Calculated properties

Sr2CaNSb in P4/mmm; DFT (PBEsol); orientation-averaged linear thermal expansion coefficient α<sub>L</sub>(300 K) 13.16 10⁻⁶/K; Grüneisen parameter at 300 K 1.400; isobaric heat capacity at 300 K 118.50 J/(mol K); entropy S at T = 298.15 K 182.15 J/(mol K)
Ta<sub>2</sub>AlB<sub>6</sub> in R-3m, rhombohedral; DFT (PBEsol); orientation-averaged linear thermal expansion coefficient α<sub>L</sub>(300 K) 6.812 10⁻⁶/K; Grüneisen parameter at 300 K 1.780; isobaric heat capacity at 300 K 147.42 J/(mol K); entropy S at T = 298.15 K 130.23 J/(mol K)
Y<sub>4</sub>Se<sub>3</sub>S in Pm-3m, cubic; PET-OMAD-S (machine-learned potential); orientation-averaged linear thermal expansion coefficient α<sub>L</sub>(300 K) 18.54 10⁻⁶/K; Grüneisen parameter at 300 K 2.636; isobaric heat capacity at 300 K 197.36 J/(mol K); entropy S at T = 298.15 K 276.08 J/(mol K)
hcp sodium (Na); PET-OMAD-S (machine-learned potential); orientation-averaged linear thermal expansion coefficient α<sub>L</sub>(300 K) 50.19 10⁻⁶/K; linear thermal expansion coefficient perpendicular to the c axis at 300 K 50.42 10⁻⁶/K; α<sub>c</sub> at 300 K 49.74 10⁻⁶/K; Grüneisen parameter at 300 K 1.083; isobaric heat capacity at 300 K 25.73 J/(mol K); entropy S at T = 298.15 K 47.47 J/(mol K) [measured: Na (Im-3m): linear thermal expansion coefficient 70 10⁻⁶/K (at STP), standard entropy 51.05 J/(mol K) (298 K); Na (bcc, Im-3m): linear thermal expansion coefficient 72 10⁻⁶/K (273 to 373 K), Grüneisen parameter 1.25, heat capacity 6.74 cal/(mol K) (293 K); Na (phase not stated): linear thermal expansion coefficient 71 10⁻⁶/K (273 to 373 K, mean linear)]
rock-salt rubidium chloride (RbCl) in Fm-3m, cubic; PET-OMAD-S (machine-learned potential); orientation-averaged linear thermal expansion coefficient α<sub>L</sub>(300 K) 37.45 10⁻⁶/K; Grüneisen parameter at 300 K 1.565; isobaric heat capacity at 300 K 51.62 J/(mol K); entropy S at T = 298.15 K 95.90 J/(mol K) [measured: linear thermal expansion coefficient 38.13 10⁻⁶/K (powder, 293 to 463 K, X-ray diffraction), Grüneisen parameter 1.618 (rock salt, 300 K), heat capacity 51.2 J/(mol K) (298 K), standard entropy 95.9 J/(mol K) (B1, 298.15 K)]
rock-salt magnesium sulfide (MgS); PET-OMAD-S (machine-learned potential); orientation-averaged linear thermal expansion coefficient α<sub>L</sub>(300 K) 19.33 10⁻⁶/K; Grüneisen parameter at 300 K 1.933; isobaric heat capacity at 300 K 46.64 J/(mol K); entropy S at T = 298.15 K 50.96 J/(mol K) [measured: linear thermal expansion coefficient 14.6 10⁻⁶/K (cubic), heat capacity 45.6 J/(mol K) (298.15 K, evaluated compilation), standard entropy 50.3 J/(mol K) (niningerite, 298.15 K)]
NaAgCl<sub>2</sub> in P4/mmm, tetragonal; PET-OMAD-S (machine-learned potential); orientation-averaged linear thermal expansion coefficient α<sub>L</sub>(300 K) 32.42 10⁻⁶/K; Grüneisen parameter at 300 K 2.083; isobaric heat capacity at 300 K 102.28 J/(mol K); entropy S at T = 298.15 K 168.32 J/(mol K)
SnSi<sub>7</sub> in P-43m, cubic; DFT (PBEsol); orientation-averaged linear thermal expansion coefficient α<sub>L</sub>(300 K) 2.936 10⁻⁶/K; Grüneisen parameter at 300 K 0.465; isobaric heat capacity at 300 K 165.84 J/(mol K); entropy S at T = 298.15 K 180.40 J/(mol K)
HfScB<sub>4</sub> in Pmmm, orthorhombic; DFT (PBEsol); orientation-averaged linear thermal expansion coefficient α<sub>L</sub>(300 K) 5.074 10⁻⁶/K; Grüneisen parameter at 300 K 1.301; isobaric heat capacity at 300 K 96.42 J/(mol K); entropy S at T = 298.15 K 74.04 J/(mol K)
rock-salt lanthanum phosphide (LaP), at 8 GPa; DFT (PBEsol); orientation-averaged linear thermal expansion coefficient α<sub>L</sub>(300 K) 5.612 10⁻⁶/K; Grüneisen parameter at 300 K 1.145; isobaric heat capacity at 300 K 46.84 J/(mol K); entropy S at T = 298.15 K 62.00 J/(mol K) [measured: LaP (Fm-3m) at ambient pressure: heat capacity 44.36 J/(mol K) (single crystal, 300 K, relaxation calorimetry)]
Cu4I3Cl in P-43m; DFT (PBEsol); orientation-averaged linear thermal expansion coefficient α<sub>L</sub>(300 K) 14.37 10⁻⁶/K; Grüneisen parameter at 300 K 1.321; isobaric heat capacity at 300 K 196.72 J/(mol K); entropy S at T = 298.15 K 349.52 J/(mol K)
CuRh in P4/mmm; PET-OMAD-S (machine-learned potential); orientation-averaged linear thermal expansion coefficient α<sub>L</sub>(300 K) 15.14 10⁻⁶/K; Grüneisen parameter at 300 K 3.150; isobaric heat capacity at 300 K 49.12 J/(mol K); entropy S at T = 298.15 K 65.40 J/(mol K)
TaNbAl<sub>6</sub> in Cmmm, orthorhombic; DFT (PBEsol); orientation-averaged linear thermal expansion coefficient α<sub>L</sub>(300 K) 8.700 10⁻⁶/K; Grüneisen parameter at 300 K 1.530; isobaric heat capacity at 300 K 177.68 J/(mol K); entropy S at T = 298.15 K 184.80 J/(mol K)
rock-salt hafnium nitride (HfN); PET-OMAD-S (machine-learned potential); orientation-averaged linear thermal expansion coefficient α<sub>L</sub>(300 K) 5.425 10⁻⁶/K; Grüneisen parameter at 300 K 1.503; isobaric heat capacity at 300 K 39.38 J/(mol K); entropy S at T = 298.15 K 44.52 J/(mol K) [measured: linear thermal expansion coefficient 6.9 10⁻⁶/K (293 to 1373 K, porosity 3.1%), heat capacity 40.4 J/(mol K), standard entropy 45 J/(mol K) (298 K)]
NbVIr<sub>6</sub> in Fm-3m, cubic; DFT (PBEsol); orientation-averaged linear thermal expansion coefficient α<sub>L</sub>(300 K) 6.402 10⁻⁶/K; Grüneisen parameter at 300 K 2.399; isobaric heat capacity at 300 K 194.72 J/(mol K); entropy S at T = 298.15 K 264.00 J/(mol K)
PbGe3O8 in Immm; PET-OMAD-S (machine-learned potential); orientation-averaged linear thermal expansion coefficient α<sub>L</sub>(300 K) 8.667 10⁻⁶/K; Grüneisen parameter at 300 K 1.621; isobaric heat capacity at 300 K 225.0 J/(mol K); entropy S at T = 298.15 K 214.4 J/(mol K)
NaLi<sub>7</sub>Se<sub>4</sub> in P-43m, cubic; DFT (PBEsol); orientation-averaged linear thermal expansion coefficient α<sub>L</sub>(300 K) 24.37 10⁻⁶/K; Grüneisen parameter at 300 K 1.249; isobaric heat capacity at 300 K 273.5 J/(mol K); entropy S at T = 298.15 K 324.4 J/(mol K)
CsCl-type TaW; PET-OMAD-S (machine-learned potential); orientation-averaged linear thermal expansion coefficient α<sub>L</sub>(300 K) 6.790 10⁻⁶/K; Grüneisen parameter at 300 K 1.962; isobaric heat capacity at 300 K 48.58 J/(mol K); entropy S at T = 298.15 K 73.46 J/(mol K)
Ag (silver), at 3 GPa; DFT (PBEsol); orientation-averaged linear thermal expansion coefficient α<sub>L</sub>(300 K) 14.23 10⁻⁶/K; Grüneisen parameter at 300 K 2.368; isobaric heat capacity at 300 K 25.06 J/(mol K); entropy S at T = 298.15 K 39.82 J/(mol K) [measured: Ag (Fm-3m) at ambient pressure: linear thermal expansion coefficient 19.7 10⁻⁶/K, heat capacity 24.8 J/(mol K) (300 K); Ag (close-packed, Fm-3m) at ambient pressure: Grüneisen parameter 2.4; Ag (native silver, Fm-3m) at ambient pressure: standard entropy 42.55 J/(mol K) (298 K)]
rock-salt SrTe in Fm-3m; DFT (PBEsol); orientation-averaged linear thermal expansion coefficient α<sub>L</sub>(300 K) 15.30 10⁻⁶/K; Grüneisen parameter at 300 K 1.458; isobaric heat capacity at 300 K 49.92 J/(mol K); entropy S at T = 298.15 K 91.74 J/(mol K)
rock-salt SnSe in Fm-3m; DFT (PBEsol); orientation-averaged linear thermal expansion coefficient α<sub>L</sub>(300 K) 20.61 10⁻⁶/K; isobaric heat capacity at 300 K 51.14 J/(mol K); entropy S at T = 298.15 K 94.08 J/(mol K) [measured: SnSe (Pnma): heat capacity 51.76 J/(mol K) (298.15 K, differential scanning calorimetry), standard entropy 86.2 J/(mol K) (298 K)]
LiF (lithium fluoride), at 5 GPa; DFT (PBE); orientation-averaged linear thermal expansion coefficient α<sub>L</sub>(300 K) 25.51 10⁻⁶/K; Grüneisen parameter at 300 K 1.598; isobaric heat capacity at 300 K 41.20 J/(mol K); entropy S at T = 298.15 K 33.56 J/(mol K) [measured: LiF (Fm-3m) at ambient pressure: linear thermal expansion coefficient 37 10⁻⁶/K (273 to 373 K), heat capacity 41.6 J/(mol K) (298 K); LiF (cubic, Fm-3m) at ambient pressure: standard entropy 35.9 J/(mol K) (298 K); LiF (rock-salt, Fm-3m) at ambient pressure: Grüneisen parameter 1.64 (thermodynamic, from thermal expansion, compressibility and specific heat)]
KMgSb in P4/nmm, tetragonal; DFT (PBEsol); orientation-averaged linear thermal expansion coefficient α<sub>L</sub>(300 K) 21.87 10⁻⁶/K; Grüneisen parameter at 300 K 1.249; isobaric heat capacity at 300 K 73.56 J/(mol K); entropy S at T = 298.15 K 118.08 J/(mol K)
nitratine (sodium nitrate) (NaNO3); DFT (PBEsol); orientation-averaged linear thermal expansion coefficient α<sub>L</sub>(300 K) 38.30 10⁻⁶/K; Grüneisen parameter at 300 K 1.391; isobaric heat capacity at 300 K 87.10 J/(mol K); entropy S at T = 298.15 K 112.70 J/(mol K) [measured: heat capacity 92.15 J/(mol K) (293 K), standard entropy 116 J/(mol K) (298.15 K, evaluated compilation)]